With r2SCAN, we obtain for Dy2O2(CN2) (P-3m1) an E_form of -2.4 eV per atom.

Calculations on BaGa₉Mn₂ (#191) with r2SCAN yield a σ_abs/V for a small spherical nanoparticle in water at λ = 400–700 nm of 11 μm²/μm³ and a σ_abs/V for a small spherical nanoparticle in water at λ = 700–1350 nm of 4.1 μm²/μm³.

With r2SCAN+rVV10, we obtain for tetragonal AlInAs₂(100) [zincblende (110)] with an orthorhombic Sr₂Ta₂O₇(010) overlayer a work of separation (WoS) of 1.05 J/m2, a shortest interfacial contact distance of 1.89 angstrom and a dipole-induced potential shift at the interface of -1.99 eV.

Calculations on an IrSn₂/CdS(0001) Schottky junction with r2SCAN with HSE06 band edges (remark: this method failed its lab check) yield an n-type SBH of -0.13 eV and a p-type SBH of 2.29 eV.

With HSE06, we obtain for the (Si_As–Be_Ga) defect complex in AsGa a pair binding energy for p-type limit, EF = Ev (> 0 is attractive) of -0.07 eV, a pair binding energy for EF = Ev + Eg/2 (> 0 is attractive) of -0.58 eV, a pair binding energy for n-type limit, EF = Ec (> 0 is attractive) of -0.58 eV and a pair binding energy for neutral defects (> 0 is attractive) of -0.07 eV.

With r2SCAN, we obtain for FeIrSc₄ (#15) an average atomic basin volume of scandium from Bader analysis of 13.5 Å3, an average atomic basin volume of iron from Bader analysis of 26.1 Å3 and an average atomic basin volume of iridium from Bader analysis of 39.6 Å3.

Calculations on Cu₁₅SiZn₄ (#123) with r2SCAN yield a density of states at the Fermi level of 0.29 per eV per atom.

With r2SCAN, we obtain for Ag₂F₆Se (#12) an energy above the hull (EAH) of 56 meV atom⁻¹, a cohesive energy per atom of 2.97 eV per atom and a crystal density of 5.17 g/cc.

Calculations on the random-alloy phase of Hf₀.₉₂₅Si₀.₀₇₅O₂ (#14) with r2SCAN yield an E_form of -3.7 eV per atom.

Calculations on Ga₃MoO₆ (#164) with r2SCAN+rVV10 yield a shear modulus of elasticity of 55 GPa and a Young's modulus of elasticity of 151 GPa.

With r2SCAN, we obtain for La₂MnRh₃Sb₄ (#115) an average La Bader charge of 1.57 e, an average Mn Bader charge of 0.57 e, an average Rh Bader charge of -0.91 e and an average Sb Bader charge of -0.25 e.

With r2SCAN+rVV10, we obtain for CdMgO₄Zn₂ (#160) (remark: doubtful: it includes the strain energy of another functional's geometry) an E_form of -1.8 eV per atom.

With r2SCAN and r2SCAN+rVV10, we obtain for F₂OSi (#57) a static εr of 3.

With r2SCAN, we obtain for ordered Mg₂.₅Zn₀.₅Au (#55) a Vzz at the Zn nucleus of -2.87 ×10²¹ V/m², a Zn quadrupolar asymmetry parameter ηQ of 0.92, a magnitude of the Zn quadrupole coupling constant of 8.46 MHz and a highest nuclear quadrupole resonance frequency of zinc of 2.27 MHz.

Calculations on Bi₅In₂Ni₃ (#164) with r2SCAN+rVV10 yield a volume per atom of 25 Å^3/atom.

Calculations on the point defect N_O in BaO₁₂W₄ (#229) (1 of 24 replaced) with r2SCAN yield a length of lattice vector a of 7.729 angstrom, an average distance from the dopant site to its 2 nearest neighbors of 1.885 angstrom and a relative change in volume per atom of 0.261 %.

Calculations on Au₃Ni (#123) with r2SCAN yield a C11 of 184 GPa, a C12 of 143 GPa, a C13 of 156 GPa, a C33 of 178 GPa, a C44 of 60.8 GPa and a C66 of 53.8 GPa.

Calculations on wurtz-stannite Ag₂CdGeS₄ with r2SCAN yield a Kurtz–Perry effective second-harmonic generation coefficient dKP of 12.7 pm/V, a largest nonlinear optical coefficient d with fundamental and second harmonic polarised in the same direction of 29.6 pm/V and a Miller coefficient of 0.086 pm/V.

Calculations on AuGaSeTe (#160) with TASK yield a calculated electronic band gap of 0.0 eV.

With r2SCAN+rVV10, we obtain for Au₃Cs₂Sb₄ (#69) an E_form of -0.3 eV per atom.

Calculations on Al₄YZn (#71) with PBEsol yield a crystal density of 3.935 g/cc, a mean nearest-neighbour distance of 2.741 angstrom, a length of lattice vector a of 4.361 angstrom, a lattice constant b of 5.981 angstrom, a unit-cell edge length c of 8.485 angstrom and an average Zn-site bond length (14 nearest neighbors) of 3.043 angstrom.

Calculations on La₄OSn₂ (#139) with r2SCAN yield a net magnetic moment μ of 0.2 Bohr magnetons per atom.

With r2SCAN, we obtain for ZrO2 (P42/nmc) (at 15 GPa) a volume per atom of 11 Å^3/atom. Experiment gives ZrO2 (P42/nmc) at ambient pressure a volume of 11.16 Å³/atom (diffraction).

Calculations on hole transport in FK₃O₄Se (#140) with HSE06+SOC yield a (PF/τ)_max (300 K) of 23 ×10¹⁰ W/(m K² s), a (PF/τ)_max (600 K) of 29 ×10¹⁰ W/(m K² s) and a (PF/τ)_max (900 K) of 27 ×10¹⁰ W/(m K² s).